| crystal | symmetry | theory | remark | Pugh's ductility index (B/G) | P-wave velocity VP [km/s] | vt [km/s] | Debye sound velocity vD [km/s] | θD [K] | lower limit of lattice thermal conductivity [W/mK] | measured |
|---|---|---|---|---|---|---|---|---|---|---|
| samarium nickel aluminum sulfide (Sm₃NiAlS₇) | P6₃ | DFT-r2SCAN | - | 1.88 | 4.78 | 2.66 | 2.97 | 319 | 0.73 | - |
| Zr-Pd-Pt-Au compound ZrPdPtAu | I-4m2 | DFT-r2SCAN | metallic, and in good metals electrons carry most of the heat | 2.54 | 4.52 | 2.30 | 2.58 | 299 | 0.77 | - |
| Sr₂OI₂ | Ibam | r²SCAN+rVV10 | - | 2.62 | 3.11 | 1.57 | 1.76 | 166 | 0.35 | - |
| Hf-Fe-Co compound Hf₆FeCo | Amm2 | DFT-r2SCAN | metallic, and in good metals electrons carry most of the heat | 2.73 | 3.69 | 1.83 | 2.05 | 228 | 0.57 | - |
| ordered Mg₁.₅Zn₀.₅Cu | P4/mmm | DFT-r2SCAN | metallic, and in good metals electrons carry most of the heat | 1.95 | 5.04 | 2.78 | 3.10 | 367 | 0.93 | - |
| NbPt6Ga | P4/mmm | DFT-r2SCAN | metallic, and in good metals electrons carry most of the heat | 2.78 | 4.52 | 2.23 | 2.50 | 299 | 0.81 | - |
| zinc manganese tin oxide (ZnMnSnO₄) | Imma | r²SCAN+U | - | 2.43 | 6.28 | 3.24 | 3.63 | 471 | 1.4 | - |
| Sr3Ta6Si4O26 | P-62m | DFT-r2SCAN | - | 1.23 | 5.79 | 3.61 | 3.98 | 498 | 1.3 | - |
| Tb-Zn compound TbZn₂ | Imma | DFT-r2SCAN | metallic, and in good metals electrons carry most of the heat | 1.73 | 3.96 | 2.26 | 2.51 | 276 | 0.65 | - |
| Sr6Mg7 | R-3m | DFT-r2SCAN | metallic, and in good metals electrons carry most of the heat | 1.91 | 3.85 | 2.14 | 2.38 | 215 | 0.42 | - |
| C₈H₉F₈N₄NiSb | P4/nmm | r²SCAN+rVV10 | - | 4.22 | 4.60 | 1.95 | 2.21 | 307 | 1.0 | - |
| Ta-Pd-Ag compound Ta₂Pd₉Ag | P4/mmm | DFT-r2SCAN | metallic, and in good metals electrons carry most of the heat | 2.31 | 4.88 | 2.56 | 2.86 | 343 | 0.90 | - |
| V-Mn-Al compound VMn₅Al₄ | P4/mmm | DFT-r2SCAN | metallic, and in good metals electrons carry most of the heat | 1.43 | 5.85 | 3.52 | 3.89 | 481 | 1.2 | - |
| Zr₄GeP | P4/mcc | DFT-r2SCAN | metallic, and in good metals electrons carry most of the heat | 1.40 | 6.23 | 3.77 | 4.17 | 463 | 1.1 | - |
| Y-Ag-Au compound Y₅AgAu₄ | P4/mmm | DFT-r2SCAN | metallic, and in good metals electrons carry most of the heat | 2.66 | 3.74 | 1.87 | 2.10 | 219 | 0.51 | - |
| ordered Zr₀.₆Ti₀.₄ | C2/c | DFT-r2SCAN | metallic, and in good metals electrons carry most of the heat | 2.64 | 5.09 | 2.55 | 2.86 | 309 | 0.75 | - |
| ruthenium niobium sulfide (RuNb₃S₆) | P6₃22 | DFT-r2SCAN | metallic, and in good metals electrons carry most of the heat | 1.35 | 6.40 | 3.90 | 4.31 | 496 | 1.2 | - |
| graphite (carbon) | P6₃/mmc | r²SCAN+rVV10 | - | 1.37 | 11.9 | 7.26 | 8.02 | 1160 | 3.5 | longitudinal speed of sound = 4.21 km/s (graphite, sample density 2.17 g/cm3), Debye temperature = 413 K (graphite, compiled low-temperature limit); C (diamond, Fd-3m): transverse speed of sound = 12.3 km/s (derived from measured elastic constants) |
| ZrTa2Nb | P4/mmm | DFT-r2SCAN | metallic, and in good metals electrons carry most of the heat | 3.27 | 4.25 | 1.98 | 2.23 | 248 | 0.64 | - |
| zirconium cobalt phosphide (Zr₂CoP) | P2₁/m | DFT-r2SCAN | metallic, and in good metals electrons carry most of the heat | 1.72 | 6.26 | 3.58 | 3.98 | 463 | 1.1 | - |
| aluminum titanium bromide (Al₂TiBr₈) | C2/c | r²SCAN+U+rVV10 | - | 1.75 | 2.42 | 1.38 | 1.53 | 146 | 0.29 | - |
| Pd-Pt-Cu-Au compound Pd₂PtCu₂Au₂ | C2/m | DFT-r2SCAN | metallic, and in good metals electrons carry most of the heat | 3.94 | 3.99 | 1.74 | 1.96 | 238 | 0.69 | - |
| barium hafnium telluride (Ba₂HfTe₄) | P2₁/m | r²SCAN+rVV10 | - | 3.13 | 2.49 | 1.18 | 1.32 | 116 | 0.23 | - |
| Ag3F4 | P63/m | DFT-r2SCAN | metallic, and in good metals electrons carry most of the heat | 10.8 | 3.48 | 1.00 | 1.14 | 137 | 0.49 | - |